DFT results

compound & symmetry & system & functional & mean atomic volume [Å³/atom] & lab value \\
\hline
C8H6F3IO6S & P-1 & - & r2SCAN+rVV10 & 11.8 & - \\
IrAsTe & P2$_{1}$/c & - & r²SCAN & 20.7 & - \\
C$_{5}$FeO$_{5}$ & C2/c & -2.4% equibiaxial strain in (100) & r2SCAN+rVV10 & 14.3 & unstrained C5FeO5 (C2/c): volume 16.01 Å³/atom (diffraction) \\
Na$_{3}$In(PO$_{4}$)$_{2}$ & C2/m & - & r²SCAN & 11.8 & Na3In(PO4)2 (P21/m): volume 11.85 Å³/atom (diffraction) \\